According to r2SCAN+D3(BJ), a phosphorus-on-tellurium substitution in TaMo3Se7Te [P3m1, trigonal] (on 1 of 4 sublattice sites) has a lattice constant a of 3.361 Å, a lattice constant c of 26.04 Å, a mean distance from the doped site to its 3 nearest neighbours of 2.402 Å and a change in volume per atom of -0.798 %. According to r2SCAN, IrNi7 [Fm-3m, cubic] has a density of 11.24 g/cm³, a mean distance to the nearest neighbour of 2.507 Å, a lattice constant a of 7.090 Å and a mean distance from the Ir site to its 12 nearest neighbours of 2.507 Å. According to r2SCAN, ScCo4Si2 [P4_2/mnm, tetragonal] has a mean Bader basin volume (Sc) of 10.4 Å³, a mean Bader basin volume (Co) of 12.2 Å³ and a mean Bader basin volume (Si) of 14.5 Å³. At the HSE06+SOC level, holes in Ge4TeSe3 [R3m] shows a highest power factor over relaxation time (with a coefficient of at least 100 microvolt per K, 300 K) of 4.6 ×10¹⁰ W/(m K² s) and a highest power factor over relaxation time (with a coefficient of at least 100 microvolt per K, 600 K) of 31 ×10¹⁰ W/(m K² s). According to r2SCAN+rVV10, Cu6NbVTe8 [P-42m] has a bulk over shear modulus of 1.59, a longitudinal sound speed of 3.31 km/s, a transverse sound speed of 1.94 km/s, a mean sound speed of 2.15 km/s, a Debye temperature of 218 K and a minimum lattice thermal conductivity of 0.46 W/(m K). At the r2SCAN+rVV10 and r2SCAN level, S4I2O15 [P1, triclinic] shows a strongest infrared line of 754 cm-1, a strongest infrared line's intensity of 1891 km/mol, a total infrared intensity of 16051 km/mol and a highest polar longitudinal frequency of 1448 cm-1. At the r2SCAN level, NaSrFe4As4 [Cmmm, orthorhombic] shows a states at the Fermi level per eV per atom of its element (Sr 4d) of 0.21, a states at the Fermi level per eV per atom of its element (Fe 3d) of 0.89, a states at the Fermi level per eV per atom of its element (As 4s) of 0.013 and a states at the Fermi level per eV per atom of its element (As 4p) of 0.097. At the r2SCAN level, La3Ni2IrZn3 [P-62m, hexagonal] shows a mean Bader charge (La) of 1.29 e, a mean Bader charge (Ni) of -1.04 e, a mean Bader charge (Ir) of -1.43 e and a mean Bader charge (Zn) of -0.12 e. At the r2SCAN level, FeSi64 [P-43m, cubic] shows a mean phonon frequency of 331 cm-1, a Debye temperature of the mean phonon frequency of 636 K, a widest phonon gap of 0 cm-1, a zero point energy of 61.6 meV/atom and an isochoric specific heat at 298 K of 0.695 J/(g K). According to r2SCAN+rVV10, CdI3 [C2, monoclinic] has a shear modulus of 5.0 GPa, a Young's modulus of 12.9 GPa, a Poisson ratio of 0.29, a density of 4.99 g/cm³, a hydrostatic bulk modulus of 9.5 GPa and a universal anisotropy index of 4.4. According to r2SCAN, CaCu3O4 [Cmmm, orthorhombic] has a hole mass (along a) of 0.61 m_e and a hole mass (along b) of 0.63 m_e. At the r2SCAN level, Cu5Au7 [C2/m, monoclinic] shows a volume of 15 Å³ per atom. According to r2SCAN, SrMg4O5 [C2/m, monoclinic] has a lattice constant a of 10.12 Å, a lattice constant b of 3.056 Å, a lattice constant c of 8.071 Å, a density of 3.910 g/cm³, a mean distance to the nearest neighbour of 2.104 Å and a β of the conventional cell of 115.7 °. According to r2SCAN shifted to the HSE06 gap, Ca6PdO8 [Fm-3m] has an onset of direct absorption at 10 per μm of 4.41 eV, a direct absorption at 589 nm of 0.00 per μm and an efficiency of an ideal solar cell 0.5 μm thick by direct absorption of 0.5 %. According to r2SCAN, Ca2AlGe2 [P4/mbm, tetragonal] has an interband ε2 (0.5 eV) of 23, an interband ε2 (0.75 eV) of 12, an interband ε2 (1 eV) of 21, an interband ε2 (1.25 eV) of 28, an interband ε2 (1.5 eV) of 17 and an interband ε2 (2 eV) of 21. According to HSE06, Ag3VTe4 [Pmn21] has a theoretical widest gap near the Fermi level of 0.651 eV and a theoretical gap between filled and empty levels of 0.651 eV. At the PBEsol level, ordered Sn0.25Ge0.75O2 [Immm, orthorhombic] shows a lowest optical phonon at the zone centre (negative if imaginary) of 122.7 cm⁻¹, a mean lattice thermal conductivity at 300 K of 20.34 W/(m K) and a mean lattice thermal conductivity at 300 K with a single isotope of each element of 21.08 W/(m K). At the PET-OMat-S (machine-learned potential) level, FeSi2 [P4/mmm] (-0.8% biaxial strain in the (001) plane) shows a volume of 12 Å³ per atom. Experimentally, unstrained FeSi2 (P4/mmm) has a volume of 12.47 Å³/atom (diffraction). According to HSE06+SOC, electrons in the conduction band of MoO3 [Pc, monoclinic] has a Seebeck coefficient at 900 K (doping 1e+18 per cm³) of -784 μV/K, a Seebeck coefficient at 900 K (doping 1e+19 per cm³) of -586 μV/K, a Seebeck coefficient at 900 K (doping 1e+20 per cm³) of -388 μV/K and a Seebeck coefficient at 900 K (doping 1e+21 per cm³) of -198 μV/K. According to r2SCAN, Ni3Rh3S8 [R-3m, rhombohedral] has an energy of formation of -0.6 eV per atom. According to PBEsol+SOC, Hf2ZrN2 [R-3m, rhombohedral] has a plasma energy (a) of 2.6 eV and a plasma energy (c) of 3.5 eV. According to HSE12s, the (001) surface of VAu8 [I4/mmm] (4.0 Å film) (remark: not the ground state) has a net moment of 0.3 μB per atom. At the r2SCAN+rVV10 level, amorphous Si50Li23Al15Sr12 oxide (remark: a learned potential made the glass) shows a harmonic heat capacity (500 K) of 0.937 J/(g K) and a harmonic heat capacity (600 K) of 0.988 J/(g K). At the r2SCAN level, YMgNi [P-62m, hexagonal] shows an electrons per atom (filled shells, Y 4d) of 2.4, a band centre from the Fermi level (filled shells, Y 4d) of -1.87 eV, an electrons per atom (filled shells, Ni 3d) of 9.0 and a band centre from the Fermi level (filled shells, Ni 3d) of -1.72 eV.